First-principles data

Dy2SiTe (No. 141) by r2SCAN -> volume 27.2 A^3/atom
AlCoNiSc (No. 216) by r2SCAN -> volume 13.6 A^3/atom
KPrS2 (No. 166) by r2SCAN -> volume 28.4 A^3/atom [experiment: volume = 27.77 Å³/atom (302 K, diffraction)]
AgAu (No. 123) by PET-OMAD-S (machine-learned potential) -> volume 16.8 A^3/atom
AlO3Sb (No. 160) by r2SCAN+rVV10 -> volume 11.3 A^3/atom
Cr2KO4 (No. 59) by r2SCAN+rVV10 -> volume 13.0 A^3/atom
B3Re3W4 (No. 186), spin polarization neglected by r2SCAN -> volume 12.4 A^3/atom
AlInTe3 (No. 8) by r2SCAN -> volume 40.0 A^3/atom